With PBEsol+U, on the structure from r2SCAN, of the electrons alone, at long wavelengths, we obtain for PdMnO4 (space group P2_1/c, #14) a birefringence of 0.245 and a n of 4.643.
Calculations on UEu2CaO6 (space group P2_1/c, #14) with r2SCAN yield an abs(m_spin) on Eu (SOC) of 6.34 μ_B, an abs(m_spin) on U (SOC) of 0.75 μ_B and a total spin magnetization with SOC of 13.90 μB per formula unit.
Calculations on AlGaZn4 (space group Pmmm, #47) with r2SCAN yield a modulus of the aluminum nuclear quadrupole coupling e²Qq/h of 1.90 MHz and a highest nuclear quadrupole resonance frequency of aluminum of 0.563 MHz.
Calculations on Mn2Na2Br7 (space group C2/m, #12) with r2SCAN+U+rVV10 yield a m(Mn) of 4.24 μ_B.
Calculations on a cubic CaO(100)/GaSe(0001) [P-6m2] junction with r2SCAN+rVV10 with HSE06 band edges yield a valence band offset of the film with respect to the substrate of 0.431 eV and a conduction band offset of the film with respect to the substrate of 3.96 eV.
Calculations on ZnScY (space group I4mm, #107) with r2SCAN yield a ρλ along the worst axis of 29.5 ×10⁻¹⁶ Ω m².
When CuGeO3 (orthorhombic, Pmma) is measured, the highest zone-centre phonon is 880 cm⁻¹ (powder, 300 K, FT-Raman spectroscopy). Calculations on CuGeO3 (space group P2_1/c, #14) with r2SCAN (remark: without LO-TO splitting) yield a highest optical phonon frequency at Γ of 771 cm^-1.
With r2SCAN, we obtain for RhBaCsH6 (space group F-43m, #216) an average volume per atom of 16 Å³ per atom.